First-principles data

We ran HSE06 hybrid DFT on Ti2BP [P63/mmc] (remark: without LO-TO splitting) and found that its highest zone-center phonon is 607 cm-1.
When Zr3AlP [Cmcm] is calculated with PET-MAD-S 1.6 (machine-learned potential) (remark: without LO-TO splitting), the highest zone-center phonon is 452 cm-1.
We ran DFT (PBEsol) on Rb2SnH5F [I4mm] (remark: without LO-TO splitting) and found that its highest zone-center phonon is 1566 cm-1.
When Li2IrSb [F-43m] is calculated with WC (remark: without LO-TO splitting), the highest zone-center phonon is 400 cm-1.
We ran r2SCAN meta-GGA on double perovskite La2MgGeO6 (remark: without LO-TO splitting) and found that its highest zone-center phonon is 725 cm-1.
When Ti2V2CN3 [Cmmm] is calculated with DFT (PBEsol) (remark: without LO-TO splitting), the highest zone-center phonon is 723 cm-1.
We ran MEAM (force field) on PtNi [R-3m] (-0.5% biaxial strain in the (11-20) plane) (remark: without LO-TO splitting) and found that its highest zone-center phonon is 237 cm-1.
We ran PET-OMat-S (machine-learned potential) on Pt2ZnGe2 [P-3m1] (remark: without LO-TO splitting) and found that its highest zone-center phonon is 201 cm-1.
We ran HSE06 hybrid DFT on AgCuZnSiSe4 [I-4] (-0.5% biaxial strain in the (100) plane) (remark: without LO-TO splitting) and found that its highest zone-center phonon is 416 cm-1.
We ran r2SCAN+rVV10 on Bi2MgF12 [P-1] (remark: without LO-TO splitting) and found that its highest zone-center phonon is 602 cm-1.
When MgZrN2 [R-3m] is calculated with r2SCAN meta-GGA (remark: without LO-TO splitting), the highest zone-center phonon is 642 cm-1.
When Ca2GaSbSe5 [Cmc21] is calculated with r2SCAN+rVV10 (remark: without LO-TO splitting), the highest zone-center phonon is 294 cm-1.
We ran r2SCAN meta-GGA on Ta2O5 [Cm] (remark: without LO-TO splitting) and found that its highest zone-center phonon is 951 cm-1.
We ran DFT (PBEsol) on HgZn3Se3Te [P3m1] (remark: without LO-TO splitting) and found that its highest zone-center phonon is 225 cm-1.
We ran HSE06 hybrid DFT on Sc3SeS2 [Immm] (remark: without LO-TO splitting) and found that its highest zone-center phonon is 346 cm-1.
When MnF2 [Pa-3] is calculated with r2SCAN+U (remark: without LO-TO splitting), the highest zone-center phonon is 414 cm-1. In experiments on MnF2 (rutile, antiferromagnetic, P42/mnm), the highest zone-centre phonon is 480.5 cm⁻¹ (5 K, Raman scattering).
We ran DFT (PBEsol) on Zr6C5 [C2/m] (remark: without LO-TO splitting) and found that its highest zone-center phonon is 639 cm-1.
We ran r2SCAN+rVV10 on CoTaTe2 [P3m1] (remark: without LO-TO splitting) and found that its highest zone-center phonon is 298 cm-1.
We ran DFT (PBEsol) on TaNb2VN4 [Pmm2] (+3% biaxial strain in the (001) plane, other dimensions held) (remark: without LO-TO splitting) and found that its highest zone-center phonon is 601 cm-1.
We ran r2SCAN meta-GGA on KCaI2Br [P1] (+3% biaxial strain in the (001) plane, other dimensions held) (remark: without LO-TO splitting) and found that its highest zone-center phonon is 185 cm-1.
When Li3MgZrNb3W4O24 [R3] is calculated with r2SCAN meta-GGA (remark: without LO-TO splitting), the highest zone-center phonon is 980 cm-1.
We ran r2SCAN+U on InV3O8 [P1] (remark: without LO-TO splitting) and found that its highest zone-center phonon is 952 cm-1.
When Sn2Pb3SeTe4 [R3m] is calculated with rVV10 (remark: without LO-TO splitting), the highest zone-center phonon is 126 cm-1.
When NbPd [Pmma] (on the lattice of VPd) is calculated with r2SCAN meta-GGA (remark: without LO-TO splitting), the highest zone-center phonon is 302 cm-1.
When AgBO2 [C2/c] is calculated with r2SCAN+rVV10 (remark: without LO-TO splitting), the highest zone-center phonon is 1240 cm-1.
When cubic CsSnBr3 is calculated with r2SCAN+rVV10 (remark: without LO-TO splitting), the highest zone-center phonon is 58 cm-1.
We ran DFT (PBEsol) on Ir2RhAl3 [Cmmm] (remark: without LO-TO splitting) and found that its highest zone-center phonon is 365 cm-1.
When TiS [P-6m2] (+0.75% shear strain between [1-100] and [0001]) is calculated with DFT-LDA (remark: without LO-TO splitting), the highest zone-center phonon is 398 cm-1.
We ran EAM (force field) on TaAgCu4 [F-43m] (remark: without LO-TO splitting) and found that its highest zone-center phonon is 368 cm-1.
We ran B3LYP on orthorhombic PdSe2 [Pbca] (remark: it relaxed far from the starting structure; without LO-TO splitting) and found that its highest zone-center phonon is 269 cm-1. In the lab, it shows a highest zone-centre phonon of 271.5 cm⁻¹ (orthorhombic puckered pentagonal layered, 300 K, Raman).
We ran DFT (PBEsol) on Zn2SSe [P-4m2] (remark: without LO-TO splitting) and found that its highest zone-center phonon is 315 cm-1.
When V6CN5 [P-3m1] is calculated with HSE06 hybrid DFT (remark: without LO-TO splitting), the highest zone-center phonon is 748 cm-1.